Simulation summary

Cl6 Cs1 Rb1 Tc2 (Fm-3m) / r2SCAN+rVV10 / mass density: 3.73 g cm⁻³ / energy relative to competing phases: 262 meV/atom / cohesive energy of the solid: 3.61 eV/atom
Ca7 Ir2 Y1 (Fd-3m) / DFT (PBE) / formation energy from the elements: -0.13 eV/atom
tin monoxide (Pmn2_1), +0.5% (010) biaxial strain / PBE+D3(BJ) / calculated lowest direct band-gap energy E_dir: 1.895 eV; vs lab value: unstrained SnO (P4/nmm): smallest direct gap = 2.27 eV
H1 Pd3 Sc1 (Pm-3m) / DFT (r2SCAN) / formation energy from the elements: -0.71 eV/atom
Ru3Rh (P-6m2) / PET-OMat-S (machine-learned potential) / formation energy from the elements: 0.00 eV/atom
body-centered cubic niobium, under 12 GPa / DFT (PBE) / mean atomic volume: 17.3 A^3/atom; vs lab value: Nb (Im-3m) at ambient pressure: volume = 18.07 Å³/atom (diffraction)
Cs4 Mo1 O6 (C2) / r2SCAN+rVV10 / mean atomic volume: 25.3 A^3/atom
O8 Pb3 Sn1 (Immm) / DFT (PBEsol) / mean atomic volume: 13.7 A^3/atom
Ga4 I7 (R-3m), keeping the Ga4Br7 lattice / HSE06@PBE / calculated lowest direct band-gap energy E_dir: 1.510 eV
PbFCl-type SrFI / DFT (LDA) / mean atomic volume: 24.5 A^3/atom
KNa3U4O12 (Im-3) / r2SCAN+U / formation energy from the elements: -3.13 eV/atom
hexagonal close-packed ruthenium, under 4.5 GPa / DFT (LDA) / mean atomic volume: 12.9 A^3/atom; vs lab value: Ru (P63/mmc) at ambient pressure: volume = 13.57 Å³/atom (diffraction)
C1 Nb1 Ta1 (P3m1) / DFT (PBEsol) / mean atomic volume: 13.7 A^3/atom
Cs1 K1 O1 (C2/m) / DFT (r2SCAN) / largest principal effective mass of holes: 21.72 m₀ / energy separation to the next band at the valence band maximum: 0.15 eV / smallest vertical gap to the next band up among states near the conduction band edge: 1.85 eV / smallest separation ΔE_min to the next band for near-edge hole states: 0.01 eV / magnitude of the exchange splitting of the conduction band edge: 0.00 eV / magnitude of the exchange splitting of the valence band edge: 0.00 eV
Mo2 O4 Sr1 (P2_1/m) / DFT (r2SCAN) / mean atomic volume: 12.5 A^3/atom
B1 C1 Zr2 (P-3m1) / PET-OMat-S (machine-learned potential) / C44: 157.6 GPa / Poisson's ratio ν_H in the Hill approximation: 0.246 / longitudinal sound speed in the polycrystalline material: 7.395 km/s / v_t (polycrystal): 4.289 km/s / Debye temperature derived from elastic moduli: 590.5 K
cubic indium phosphide (F-43m), under 6 GPa / DFT (PBEsol) / unit-cell edge length a: 5.735 Å / mass density: 5.134 g cm⁻³ / mean distance to the closest neighbouring atom: 2.483 Å / minimum distance from P to its nearest neighbors: 2.483 Å / distance from P to its farthest first-shell neighbor: 2.483 Å / (V − V_0)/V_0: -7.287 %; vs lab value: InP (F-43m) at ambient pressure: density = 4.79 g/cm³ (theoretical density); InP (sphalerite, F-43m) at ambient pressure: a = 5.869 Å (298 K)
F4 O2 V3 (P4_12_12), transition: Curie / r2SCAN+rVV10 fit to orders, Monte Carlo / Curie temperature from energy mapping: 452 K
nickel ferrite (R3m) / PBE+U / mass density: 5.05 g cm⁻³; vs lab value: NiFe2O4 (inverse spinel, Fd-3m): density = 5.37 g/cm³ (298 K, X-ray density)
Mn4FeIr (Cmmm), double counting: fixed, kelvin: 600 / PBEsol+DMFT at 600 K with a fixed double counting / minimum of the magnetic-ion character at the VBM and at the CBM (DMFT, 0 if gapless or if the gap is set by a wide band): 0.0 %
Ti (P6/mmm), at 12 GPa / DFT (PBEsol) / C33: 321.2 GPa / C44: 61.30 GPa / Poisson's ratio ν_H in the Hill approximation: 0.307 / longitudinal sound speed in the polycrystalline material: 6.933 km/s / v_t (polycrystal): 3.656 km/s / Debye temperature derived from elastic moduli: 493.1 K; vs lab value: Ti (P6/mmm) at ambient pressure: C33 = 228.4 GPa (300 K, measured polycrystal stiffness), C44 = 70.5 GPa (300 K, measured polycrystal stiffness); Ti (P63/mmc) at ambient pressure: Poisson's ratio = 0.321 (isotropic), longitudinal speed of sound = 6.33 km/s (polycrystal, 293 K); Ti (phase not stated) at ambient pressure: transverse speed of sound = 3125 m/s (polycrystal, 293 K, isotropic, unbounded solid), Debye temperature = 420 K (calorimetric, from low-temperature heat capacity)
AlB2-type niobium diboride, uniaxial strain ε = +1% along [11-20] / DFT (PBEsol) / lowest ω_opt(Γ) (< 0 if imaginary): 423.1 cm-1 / electron-phonon coupling parameter: 0.697 / mean free path of electrons at 300 K: 7.740 nm; vs lab value: unstrained NbB2 (P6/mmm): electron–phonon coupling constant = 0.36 (polycrystal, by McMillan's formula, McMillan formula from calorimetric Tc and Debye temperature)
Li6Cu3Ga (P-6m2) / DFT (PBE) / mass density: 3.20 g cm⁻³ / energy relative to competing phases: 130 meV/atom / cohesive energy of the solid: 2.28 eV/atom / N(E_F): 0.32 per eV per atom
Re2NiP (I-4) / DFT (r2SCAN) / total magnetic moment per atom: 0.00 Bohr magnetons per atom
perovskite potassium magnesium fluoride / WC / mean atomic volume: 12.8 A^3/atom; vs lab value: volume = 12.67 Å³/atom (diffraction)
As1 Ga1 In3 N3 (P3m1), -1% (11-20) biaxial strain / SevenNet-0 (machine-learned potential) (remark: doubtful: it relaxed to a cell whose proportions differ from the given one's by over 8%) / lowest ω_opt(Γ) (< 0 if imaginary): 28.19 cm-1
Ca2 Li6 Mg1 O6 (R-3) / DFT (r2SCAN) / largest principal effective mass of holes: 3.33 m₀ / energy separation to the next band at the valence band maximum: 0.00 eV / smallest vertical gap to the next band up among states near the conduction band edge: 1.73 eV / smallest separation ΔE_min to the next band for near-edge hole states: 0.00 eV
Ca1 P2 Zn2 (P-3m1) / PBEsol+D3(BJ) / CBM effective mass: 0.32 m₀
Cu1 Lu1 Sn1 (F-43m) / DFT (r2SCAN) / mass density: 9.26 g cm⁻³ / cohesive energy of the solid: 4.42 eV/atom / N(E_F): 0.137 per eV per atom
Ag1 In1 Mg2 Te4 (I-4) / HSEsol / calculated energy gap: 1.87 eV
KCaCO3F (P-6m2), (11-20) surface, 5.2 Å film / DFT (PBE) / surface ionisation energy: 5.58 eV
Al3 Co1 Ta1 Ti1 (Amm2), +1.5% (010) biaxial strain / PET-OMat-S (machine-learned potential) / strain energy: 3.371 meV/atom / average in-plane stress (tensile positive): 2.324 GPa